BaVO2(PO4) (space group P21/c, No. 14); r²SCAN; B/G: 2.17; longitudinal acoustic velocity: 5.28 km s⁻¹; speed of sound (transverse waves): 2.82 km s⁻¹; mean sound speed: 3.15 km s⁻¹; Θ_D: 391 K; amorphous limit of the lattice thermal conductivity: 1.1 W/m-K
ordered Sn0.5Ge0.5 (space group P-3m1, No. 164), at 4 GPa; optB88-vdW; lowest zone-centre optic mode frequency (negative when imaginary): 27.99 cm^-1
Li2SiSe3 (space group Cc, No. 9); r²SCAN; volume per atom: 22.8 Å^3/atom
A15 Mo3Sn; r²SCAN; E_f: 0.06 eV per atom
Pt3Bi2 (space group Ibam, No. 72); r²SCAN; calculated band-gap energy: 0.00 eV
Sr3Ga8Ti3O20 (space group P-1, No. 2); r²SCAN+U; C45: -3.0 GPa; C46: -0.9 GPa; C56: -9.1 GPa
Gd6RhCl10 (space group P-1, No. 2); r²SCAN+rVV10; electron effective mass along a direction 8° from [100]: 5.6 mₑ; effective electron mass at 21° to the [011] direction: 14 mₑ; effective electron mass at 15° to the [01−1] direction: 26 mₑ
HfPtSn (space group F-43m); HSE06; calculated minimum direct energy gap: 2.46 eV; bandgap calculated with spin–orbit coupling (SOC): 1.12 eV; calculated smallest direct gap including spin–orbit coupling (SOC): 2.50 eV
BaBiAlO4 (space group P21/m, No. 11); HSE06; calculated minimum direct energy gap: 4.15 eV; bandgap calculated with spin–orbit coupling (SOC): 3.99 eV; calculated smallest direct gap including spin–orbit coupling (SOC): 3.99 eV
Mg2Ti(CN2)N2 (space group R-3m, No. 166); r²SCAN+rVV10; density ρ: 3.38 g/cm³; energy relative to competing phases: 152 meV/atom; cohesive energy per atom: 5.49 eV per atom
AlTaO4 (aluminium tantalate) (space group C2/m, No. 12), antisite Al on the Ta sublattice (AlTa); r²SCAN with HSE06 band edges; number of unpaired spins in charge state +2: 0.00; number of unpaired spins in charge state +1: 1; number of unpaired spins in charge state -1: 1; number of unpaired spins in charge state -2: 0.00
cubic perovskite CsCaBr3 (space group Pm-3m); r²SCAN+rVV10; bulk modulus B_0: 24 GPa
Ag4BiF8 (space group R-3m, No. 166); r²SCAN; bandgap calculated with spin–orbit coupling (SOC): 0.00 eV
CaFeF6 (space group P-1, No. 2); r²SCAN+U and HSE06; ε_inf: 2.45; ε_0 − ε_∞: 4.37; refractive index: 1.56; double refraction: 0.042; normal-incidence reflectance below the band gap: 0.048; electronic polarisability: 8.57 Å³ per formula unit
Ba2Cu2TeSF2 (space group P4mm, No. 99), conduction electrons; r²SCAN + spin-orbit coupling; S (600 K, doping 1e+18 cm⁻³): -500 uV/K; S (600 K, doping 1e+19 cm⁻³): -304 uV/K; S (600 K, doping 1e+20 cm⁻³): -130 uV/K; S (600 K, doping 1e+21 cm⁻³): -75 uV/K
Pb2(BO3)Br (space group P321, No. 150); HSE06; calculated band-gap energy: 4.28 eV [lab value: band gap 3.33 eV (UV absorption edge)]
Ti3Pt2In3 (space group P-62m, No. 189); r²SCAN; Ti-3d N(E_F) per eV per Ti atom: 0.53; Pt-5d N(E_F) per eV per Pt atom: 0.26; In-5s N(E_F) per eV per In atom: 0.030; In-5p N(E_F) per eV per In atom: 0.091
Pt3Ga2 (space group P-3m1, No. 164); r²SCAN; density ρ: 14.32 g/cm³; nearest-neighbor distance averaged over all atoms: 2.540 Å; a: 4.295 Å; cell parameter along the c axis: 5.258 Å; average distance from the Pt site to the atoms in its nearest-neighbour shell: 2.722 Å
Ta2C (space group Pnnm); r²SCAN; EFG V_zz (Ta): -17.8 ×10²¹ V/m²; η_Q(Ta): 0.55; Ta NQCC (absolute value): 1365 MHz; position of the highest-frequency peak in the tantalum NQR spectrum: 283 MHz; EFG V_zz (C): -0.67 ×10²¹ V/m²; η_Q(C): 0.49
V2O5 (vanadium(V) oxide) (space group P1, No. 1); HSE06; calculated minimum direct energy gap: 3.96 eV; bandgap calculated with spin–orbit coupling (SOC): 3.78 eV [lab value: V2O5 (Pmmn): smallest direct gap 2.3 eV (powder, diffuse reflectance); V2O5 (phase not stated): optical gap 2.2 eV (undoped)]
Mg2SnZnO4 (space group Pmm2); MACE-MPA-0+D3(BJ) (machine-learned potential); volume per atom: 11.8 Å^3/atom
Sr2Zn5Sn (space group Cmcm, No. 63); r²SCAN; CIE L*: 82; a* value: -4; b*: 7; chroma (C*_ab): 8
Ti4WC4N (space group R-3m, No. 166), neutral antisite N on the C sublattice (NC) (next to 3 Ti and 3 W), 40-atom cell; r²SCAN; average outward relaxation of the first-neighbor shell around the defect: 0.066 Å; largest displacement of a host atom: 0.142 Å
RbMgCl3 (rubidium magnesium chloride) (space group P63/mmc, No. 194), (10-11) facet, terminated by Cl (out of RbCl3) over RbCl, from the bulk band edges; HSE06; surface electron affinity: 1.34 eV